Computed values

Nd3CuSiS7 (space group P63) was studied in r2SCAN meta-GGA, where its rms displacement along one axis at 0 K (Nd) equals 0.035 Å, its rms displacement along one axis at 0 K (Cu) equals 0.049 Å, its rms displacement along one axis at 0 K (Si) equals 0.047 Å and its rms displacement along one axis at 0 K (S) equals 0.050 Å. triclinic B$_4$Bi$_2$Cu$_5$O$_{14}$ (space group P$\bar{1}$) was studied in r2SCAN meta-GGA, where its volume equals 11.9 Å³ per atom. Within optB86b-vdW, V (space group Im-3m) is found to have a volume of 13.1 Å³ per atom. In experiments on it, the volume is 13.85 Å³/atom (diffraction). Within r2SCAN meta-GGA, A15 GeNb$_3$ (space group Pm$\bar{3}$n) is found to have a density of 8.56 g/cm³, an energy above competing phases of 50 meV/atom, a cohesive energy of 6.13 eV/atom and a states at Fermi level of 1.34 per eV per atom. As measured, GeNb3 (Pm-3n) has a density of 8.47 g/cm³ (β-W type, X-ray density). orthorhombic Ge$_4$LaPd$_2$Sr (space group Amm2) was studied in r2SCAN meta-GGA (remark: metallic, and in good metals electrons carry most of the heat), where its bulk over shear modulus equals 2.37, its longitudinal sound speed equals 4.32 km/s, its transverse sound speed equals 2.24 km/s, its mean sound speed equals 2.51 km/s, its Debye temperature equals 269 K and its minimum lattice thermal conductivity equals 0.63 W/(m K). A 2D slab of CdCl2-type Cl$_2$Co (3 ML) was studied in GW (G0W0@r2SCAN), where its calculated band gap equals 4.35 eV. Experimentally, Cl2Co (R-3m) has a band gap of 3.9 eV (film, 1 layer, scanning tunnelling spectroscopy at low temperature). tetragonal Ac$_2$AlCuO$_6$ (space group P4/mmm) was studied in r2SCAN meta-GGA, where its volume equals 11.8 Å³ per atom. NbWRuC (space group P-6m2) was studied in DFT (PBEsol), where its resistivity at 300 K equals 34.0 μΩ cm. An interstitial hydrogen atom in zinc-blende GaP was studied in r2SCAN meta-GGA, where its metastable transition level above valence band (+1/0) equals 1.31 eV and its metastable transition level above valence band (0/-1) equals 0.74 eV. tetragonal Te$_7$Y$_4$ (space group P$\bar{4}$2m) was studied in r2SCAN+rVV10, where its energy of formation equals -1.50 eV per atom. trigonal As$_2$Mg$_2$Zn (space group P3m1) was studied in r2SCAN meta-GGA, where its powder d equals 15.2 pm/V, its largest d with pump and harmonic polarised alike equals 28.7 pm/V and its Miller ratio equals 0.016 pm/V. orthorhombic Pd$_2$Pt$_3$V$_3$ (space group Immm) was studied in r2SCAN meta-GGA, where its field gradient Vzz (Pd) equals -2.88 ×10²¹ V/m², its field gradient's asymmetry (Pd) equals 0.71, its quadrupole coupling size (Pd) equals 46.0 MHz and its highest NQR line (Pd) equals 12.8 MHz. ScAu2In2 (space group Pmmn) was studied in r2SCAN meta-GGA, where its interband ε2 (0.5 eV) equals 56, its interband ε2 (0.75 eV) equals 28, its interband ε2 (1 eV) equals 25, its interband ε2 (1.25 eV) equals 28, its interband ε2 (1.5 eV) equals 28 and its interband ε2 (2 eV) equals 30. Within r2SCAN meta-GGA, Mg3Pd4Ga (space group I4/mmm) (remark: metallic, and in good metals electrons carry most of the heat) is found to have a bulk over shear modulus of 4.57, a longitudinal sound speed of 4.41 km/s, a transverse sound speed of 1.81 km/s, a mean sound speed of 2.05 km/s, a Debye temperature of 246 K and a minimum lattice thermal conductivity of 0.72 W/(m K). the orthorhombic CeClTe (101) surface (space group Pnma) (top layer CeTe, then Te) was studied in r2SCAN+rVV10, where its empty surface states below conduction bottom equals 0.40 eV and its tensile surface stress averaged over directions equals 1.0 N/m. triclinic Ac$_3$O$_6$Pd (space group P$\bar{1}$) was studied in HSE06 hybrid DFT, where its calculated band gap equals 1.38 eV.